{"compound": "EuCuAs", "space_group": "P63/mmc", "method": "r²SCAN", "mean atomic volume [A^3/atom]": 21.0}
{"compound": "CaC2-I", "system": "under uniaxial strain of +1.5% in the [110] direction", "expt.": "unstrained CaC2 (P-1): volume 16.32 Å³/atom (diffraction)", "method": "PBEsol", "mean atomic volume [A^3/atom]": 15.6}
{"compound": "TiCrAs", "space_group": "P-62m", "method": "r2SCAN+rVV10", "mean atomic volume [A^3/atom]": 14.8}
{"compound": "Ti2CGe MAX phase", "space_group": "P63/mmc", "system": "+1% biaxial strain in the (0001) plane", "method": "MACE-MPA-0 (machine-learned potential)", "mean atomic volume [A^3/atom]": 13.5}
{"compound": "zinc-blende AlAs", "system": "(110)-plane biaxial strain: -1.6%", "expt.": "unstrained AlAs (F-43m): volume 22.67 Å³/atom (diffraction)", "method": "r²SCAN", "mean atomic volume [A^3/atom]": 22.4}
{"compound": "MgMoO4·H2O", "space_group": "P-1", "expt.": "volume 11.79 Å³/atom (diffraction)", "method": "r²SCAN", "mean atomic volume [A^3/atom]": 11.8}
{"compound": "Ta6Ga2CN", "space_group": "Fm-3m", "method": "r²SCAN", "mean atomic volume [A^3/atom]": 15.2}
{"compound": "Cs2SnBr5Cl", "space_group": "I4mm", "method": "r²SCAN", "mean atomic volume [A^3/atom]": 36.0}
{"compound": "Zn2STe", "space_group": "P-4m2", "system": "-1.5% biaxial strain in the (001) plane", "method": "Stillinger-Weber (force field)", "mean atomic volume [A^3/atom]": 24.0}
{"compound": "LiSrBr3", "space_group": "Cmcm", "method": "r2SCAN+rVV10", "mean atomic volume [A^3/atom]": 26.3}
{"compound": "NiSnTe", "space_group": "F-43m", "method": "PBEsol", "mean atomic volume [A^3/atom]": 21.4}
{"compound": "ZrTaN3", "space_group": "R-3", "method": "r²SCAN", "mean atomic volume [A^3/atom]": 12.2}
{"compound": "Li2AuCl3", "space_group": "C222", "method": "HSE06", "mean atomic volume [A^3/atom]": 23.6}
{"compound": "KCuHfS3", "space_group": "Cmcm", "method": "r²SCAN", "mean atomic volume [A^3/atom]": 21.2}
{"compound": "Li5Ni2Fe2O10", "space_group": "C2", "method": "r2SCAN+U", "mean atomic volume [A^3/atom]": 8.8}
{"compound": "rhombohedral Sb2Se3", "space_group": "R-3m", "expt.": "Sb2Se3 (Pnma): volume 27.09 Å³/atom (diffraction)", "method": "r2SCAN+D4", "mean atomic volume [A^3/atom]": 27.4}
{"compound": "SiC", "space_group": "P3m1", "system": "under uniaxial strain of +1% in the [1-100] direction", "expt.": "unstrained SiC (R3m): volume 10.36 Å³/atom (diffraction)", "method": "Tersoff (force field)", "mean atomic volume [A^3/atom]": 10.6}
{"compound": "ordered AlAs0.5P0.5", "space_group": "P3m1", "method": "PBEsol", "mean atomic volume [A^3/atom]": 21.7}
{"compound": "BaCd", "space_group": "Pm-3m", "method": "PBE", "mean atomic volume [A^3/atom]": 40.0}
{"compound": "rock-salt SrS", "space_group": "Fm-3m", "system": "-1% uniaxial strain along [001]", "expt.": "unstrained SrS (Fm-3m): volume 27.27 Å³/atom (diffraction)", "method": "PBE", "mean atomic volume [A^3/atom]": 27.9}
{"compound": "ScAgO2", "space_group": "P63/mmc", "method": "AM05", "mean atomic volume [A^3/atom]": 13.7}
{"compound": "K3ReO4", "space_group": "I-42m", "method": "r2SCAN+rVV10", "mean atomic volume [A^3/atom]": 17.9}
{"compound": "Cs2CdCl4", "space_group": "Fd-3m", "expt.": "Cs2CdCl4 (I4/mmm): volume 33.36 Å³/atom (diffraction)", "method": "PBE", "mean atomic volume [A^3/atom]": 40.8}
{"compound": "TlInS2", "space_group": "I4/mcm", "expt.": "TlInS2 (P63/mmc): volume 23.63 Å³/atom (diffraction)", "method": "HSEsol", "mean atomic volume [A^3/atom]": 24.9}
{"compound": "LiMnGaAs2", "space_group": "P-4m2", "method": "r²SCAN", "mean atomic volume [A^3/atom]": 20.2}
{"compound": "ordered Cd0.5Hg0.5Se", "space_group": "P3m1", "method": "PBEsol", "mean atomic volume [A^3/atom]": 28.7}
{"compound": "graphite (C)", "space_group": "P63/mmc", "expt.": "volume 8.82 Å³/atom (diffraction)", "method": "rev-vdW-DF2", "mean atomic volume [A^3/atom]": 8.7}
{"compound": "K2BaSbH", "space_group": "P4/mmm", "method": "r2SCAN+rVV10", "mean atomic volume [A^3/atom]": 30.6}
{"compound": "tetradymite-type Hf2PTe2", "method": "optB86b-vdW", "mean atomic volume [A^3/atom]": 24.4}
{"compound": "NaNbB4", "space_group": "P6/mmm", "method": "r²SCAN", "mean atomic volume [A^3/atom]": 10.3}
{"compound": "LaCu2", "space_group": "P6/mmm", "expt.": "volume 20.76 Å³/atom (diffraction)", "method": "PBEsol", "mean atomic volume [A^3/atom]": 19.8}
{"compound": "cubic antiperovskite Na3OCl", "expt.": "volume 18.18 Å³/atom (diffraction)", "method": "r²SCAN", "mean atomic volume [A^3/atom]": 17.7}